{"formula": "cubic Mg3ZnO4", "sg": "Pm-3m", "case": "-3% biaxial strain parallel to (001)", "xc": "LDA (VWN)", "electron effective mass m* [mₑ]": 0.29}
{"formula": "tetragonal cuprous aluminum tetrachloride", "sg": "I-4", "xc": "DFT (r2SCAN)", "formation enthalpy [eV atom⁻¹]": -1.39}
{"formula": "tetragonal Sc3AlN4", "sg": "I4/mmm", "case": "-0.5% biaxial strain parallel to (001)", "xc": "DFT (PBE)", "remark": "doubtful", "electron effective mass m* [mₑ]": 0.21}
{"formula": "ZnAl2Se4", "sg": "I-4", "xc": "DFT (PBEsol)", "lowest zone-center optical phonon frequency (negative if imaginary) [cm^-1]": 79.67, "orientation-averaged phonon thermal conductivity at 300 K [W m⁻¹ K⁻¹]": 7.491, "lattice contribution to the thermal conductivity normal to the c axis at 300 K [W m⁻¹ K⁻¹]": 7.146, "κL along the c axis at 300 K [W m⁻¹ K⁻¹]": 8.180, "directionally averaged lattice thermal conductivity at 300 K without isotope scattering [W m⁻¹ K⁻¹]": 7.751}
{"formula": "monoclinic K2LiBO3", "sg": "C2", "xc": "DFT (r2SCAN)", "formation enthalpy [eV atom⁻¹]": -2.15}
{"formula": "RhCu2Be2", "sg": "I4/mmm", "case": "(001) surface", "xc": "RPBE", "energy of hydrogen adsorption with the revised Perdew–Burke–Ernzerhof (RPBE) functional [eV]": 0.07, "energy of nitrogen adsorption with the revised Perdew–Burke–Ernzerhof (RPBE) functional [eV]": -0.01, "ΔE_H* − ΔE_N* (RPBE) [eV]": 0.09}
{"formula": "SiGe", "sg": "Pm", "case": "neutral Si-on-Ge antisite (site 8 of 8), 32-atom cell, Si-rich", "xc": "PET-MAD-S 1.6 (machine-learned potential)", "formation energy E_f [eV]": 0.03}
{"formula": "2H-CuScO2", "sg": "P63/mmc", "xc": "DFT (PBEsol)", "volume per atom [Å^3/atom]": 12.5, "measured": "volume = 12.78 Å³/atom (11 K, diffraction)"}